Task: estimate the r2SCAN+rVV10 result for C18H16N2S2 (P2_1/c).
Answer: nearest neighbours (C–H) 1.08 Å, nearest neighbours (C–N) 1.34 Å, nearest neighbours (C–C) 1.39 Å and nearest neighbours (C–S) 1.75 Å

Q: What does r²SCAN give for WRe2S2Se4 (Cm) (remark: doubtful: the gap is so narrow that the bands may be inverted)?
A: The electron effective mass is 0.87 m_e.

Task: estimate the r²SCAN result for intermetallic Hf2Sn (P6_3/mmc).
Answer: bulk modulus 121 GPa

Task: estimate the r²SCAN result for gallium niobate (C2/m).
Answer: rms displacement along one axis at 298 K (Ga) 0.067 Å, rms displacement along one axis at 298 K (Nb) 0.060 Å and rms displacement along one axis at 298 K (O) 0.084 Å

Task: estimate the r²SCAN result for intermetallic SrMg2Au4 (I4/mmm).
Answer: states at the Fermi level 0.22 per eV per atom

Q: What does r²SCAN give for low-cristobalite gallium phosphate?
A: The calculated band gap is 5.36 eV.
Experimentally, GaPO4 (P3121) has a band gap of 7.1 eV.

Q: What does GGA-PBEsol give for SrAg5 (P6/mmm) (on the lattice of SrMg5)?
A: The lowest optical phonon at the zone centre (negative if imaginary) is 25.20 cm⁻¹.

Task: estimate the LDA result for AgBiSF2 (Cmcm).
Answer: formation energy -1.44 eV/atom

Q: What does optB88-vdW give for intermetallic Ca6AuAg (100) (I4/mmm) (t_film = 13.0 Å) (remark: doubtful: it includes the strain energy of another functional's geometry)?
A: The surface energy is 0.61 J/m2.

Q: What does r²SCAN give for alumina (C2/m)?
A: The mean phonon frequency (Al) is 447 cm-1 and the mean phonon frequency (O) is 534 cm-1.

Task: estimate the r²SCAN result for ZnGaON (P3m1).
Answer: energy above hull 93 meV/atom, cohesive energy 4.05 eV/atom and density 5.86 g/cm³

Task: estimate the r2SCAN+rVV10 result for C8HF7N2 (P32).
Answer: mean Bader charge (C) 0.71 e, mean Bader charge (H) 0.54 e, mean Bader charge (N) -0.78 e and mean Bader charge (F) -0.66 e